Computed values

According to r2SCAN+rVV10, Na2LaTmTe4 (P2/m) has an electron effective mass along the b axis of 0.45 mₑ, an electron effective mass at 8° from the normal to the bc plane of 0.46 mₑ and an electron mass 8° off the c-axis of 0.75 mₑ. According to r2SCAN, F6PdRhTl (No. 149) has a 6s-projected electron count per Tl site in the occupied bands of 1.9, an occupied Tl 6s band centre relative to the VBM of -2.62 eV, a 6p-projected electron count per Tl site in the occupied bands of 0.3, an occupied Tl 6p band centre relative to the VBM of -4.49 eV, a 4d-projected electron count per Pd site in the occupied bands of 8.3 and an occupied Pd 4d band centre relative to the VBM of -2.16 eV. At the r2SCAN level, Ba3Ag4Al4 (I-43m) shows an average Ba Bader charge of 1.19 e, an average Ag Bader charge of -1.44 e and an average Al Bader charge of 0.55 e. At the r2SCAN+U+rVV10 level, Br6RbTiTl2 (No. 2) shows a ΔE_hull of 41 meV per atom, a density ρ of 4.88 g/cm^3 and a SOC-corrected formation energy of -1.296 eV atom⁻¹. At the r2SCAN + SOC level, C4KLaN8Si (No. 18) shows a valence-band spin-splitting energy of 0.00 meV, a conduction band spin-splitting energy of 12 meV and a k-linear conduction-band spin-splitting coefficient of 0.25 eV Å. According to r2SCAN, YBi2Cu2O4Se2 (I4/mmm) (remark: metallic, and in good metals electrons carry most of the heat) has a Pugh ratio (K/G) of 1.81, a v_l of 4.04 km/s, a S-wave velocity V_S of 2.28 km/s, a Debye sound velocity v_D of 2.54 km/s, a θ_D of 294 K and a theoretical minimum κ_L of 0.73 W/m·K. Experimentally, it has a Debye temperature of 239 K (from the low-temperature heat capacity, on a polycrystal). At the r2SCAN+U level, CrMnO8Sb2 (No. 65) shows a total magnetic moment per atom of 0.0 μB per atom. According to WC, Hg2MgTe3 (No. 44) has a calculated minimum direct band gap of 0.170 eV. According to r2SCAN, Ti2Co2Cu (Immm) (on the lattice of Ti2Co2Al) (remark: without LO-TO splitting) has a highest phonon wavenumber at q = 0 (without LO–TO splitting) of 305 cm^-1. According to r2SCAN with HSE06 band edges, V_Sm in K3O8P2Sm (No. 11) (remark: further charges may be stable; By its imaginary polar vibration the perfect crystal would distort at 0 K, and these numbers are for the undistorted form; 4f levels left out) has an E(-3/-2) - E_VBM of 2.58 eV and an E_CBM - E(-3/-2) of 4.26 eV. At the r2SCAN+rVV10 level, C15H12BrN3O (No. 4) shows a hydrostatic pressure coefficient of the energy gap of -127 meV/GPa, a calculated ∂E_g/∂(ln V) of 1.36 eV, a calculated change in the smallest direct energy gap per unit volumetric strain of 1.34 eV and a B of 10.7 GPa. At the r2SCAN level, Mg6Pd2Cu (P-3m1) shows an imaginary part of the dielectric constant due to interband transitions at 0.5 eV of 66, an imaginary part of the dielectric constant due to interband transitions at 0.75 eV of 23, an imaginary part of the dielectric constant due to interband transitions at 1 eV of 16, an imaginary part of the dielectric constant due to interband transitions at 1.25 eV of 11, an imaginary part of the dielectric constant due to interband transitions at 1.5 eV of 8.9 and an imaginary part of the dielectric constant due to interband transitions at 2 eV of 15. According to r2SCAN+rVV10, CuAl (001)/Bi (0001) has an interfacial work of separation of 1.03 J/m², a minimum atom–atom distance between film and substrate of 2.69 angstrom and a contact potential of 0.345 eV. According to r2SCAN+rVV10, monolayer ZrS2 on Ag(110) has an unrelaxed work of separation W_sep of 0.934 J/m², an out-of-plane spacing between the 2D layer and the electrode of 2.28 angstrom, a WF of the contact of 4.15 eV and a sheet-induced vacuum level shift of 1.08 eV. According to r2SCAN, orthorhombic sodium perchlorate (No. 63) has a specific heat at constant volume at 298 K of 0.825 J g⁻¹ K⁻¹. According to PBEsol, Ta4CuAu2 (Cmmm) (remark: without LO-TO splitting) has a highest phonon wavenumber at q = 0 (without LO–TO splitting) of 286 cm^-1. At the r2SCAN+U level, Cu3Ir4O12 (No. 204) shows a calculated band gap including spin-orbit coupling of 0.00 eV. According to r2SCAN with hybrid band edges, amorphous Al0.5Zr0.5O1.27N0.32 on monolayer MoTe2 (remark: a learned potential made the glass; this method failed its lab check) has a CBO (insulator relative to the semiconductor) of 1.248 eV and a VBO (semiconductor relative to the insulator) of 2.30 eV. According to r2SCAN, Mg2Ir2AgZn5 (P4/mbm) has a Drude plasma frequency of 3.65 eV, a √⟨v_F²⟩ of 6.19 ×10⁵ m/s, a resistivity–mean free path product (ρλ) of 24.8 ×10⁻¹⁶ Ω m², a lowest Drude plasma frequency of 3.11 eV, a Drude plasma energy (maximum over directions) of 4.55 eV and a best-axis ρλ of 17.7 ×10⁻¹⁶ Ω m². According to HSE06 with spin-orbit coupling, AgBiI4 (Imma) has a calculated band gap of 1.2 eV. In experiments on AgBiI4 (rudorffite, hexagonal setting, R-3m), the band gap is 1.72 eV (powder, UV-vis diffuse reflectance). According to HSE06, Zr3HfCN3 (Amm2) (remark: doubtful: it includes the strain energy of another functional's geometry) has a heat of formation of -1.7 eV atom⁻¹. According to r2SCAN, a-HfO2-Al2O3-ZrO2 (13.5 mol% ZrO2 and 12.4 mol% Al2O3, balance HfO2) (remark: a learned potential made the glass) has a zero-frequency dielectric constant of 16.343. At the r2SCAN level, InGa5AlAs7 (R3m) shows a CBM effective mass of 0.05 mₑ. According to r2SCAN, AgB2O16S4 (No. 2) (remark: without LO-TO splitting) has a highest phonon wavenumber at q = 0 (without LO–TO splitting) of 1375 cm^-1. At the r2SCAN level, Ca2Ir3MnSi4 (No. 115) shows a nearest-neighbour bond length d(Ir–Si) of 2.40 angstrom, a nearest-neighbour bond length d(Mn–Si) of 2.44 angstrom and a nearest-neighbour bond length d(Ca–Si) of 3.10 angstrom. At the r2SCAN level, AgAuGa4 (P4/mmm) shows an Ag-site V_zz of -0.98 ×10²¹ V/m², an asymmetry parameter η of the Ag EFG tensor of 0.00, a Ga-site V_zz of -0.78 ×10²¹ V/m², an asymmetry parameter η of the Ga EFG tensor of 0.97, a magnitude of the Ga quadrupole coupling constant of 3.23 MHz and a frequency of the uppermost Ga NQR line of 1.85 MHz. At the r2SCAN level, As2BaCu2O8 (No. 14) (remark: without LO-TO splitting) shows a highest phonon wavenumber at q = 0 (without LO–TO splitting) of 843 cm^-1. At the HISS level, LuN2V (No. 194) (keeping the LuNbN2 lattice) shows a lowest optical phonon frequency at Γ (imaginary shown as negative) of 62.72 cm^-1. According to LAK, Ba2RhSe6Sr (No. 225) (remark: doubtful: it includes the strain energy of another functional's geometry) has a heat of formation of -1.1 eV atom⁻¹. At the r2SCAN level, Ga2HfTi2 (No. 127) shows a calculated band gap including spin-orbit coupling of 0.00 eV. At the r2SCAN level, FeSi4P4 (P1) shows a total magnetic moment per atom of 0.0 μB per atom. According to r2SCAN, Au2La5Rh (No. 55) has a 5d-projected electron count per La site in the occupied bands of 2.2, an occupied La 5d band centre relative to E_F of -1.71 eV, a 4f-projected electron count per La site in the occupied bands of 0.2, an occupied La 4f band centre relative to E_F of -1.83 eV, a 4d-projected electron count per Rh site in the occupied bands of 8.3 and an occupied Rh 4d band centre relative to E_F of -3.08 eV.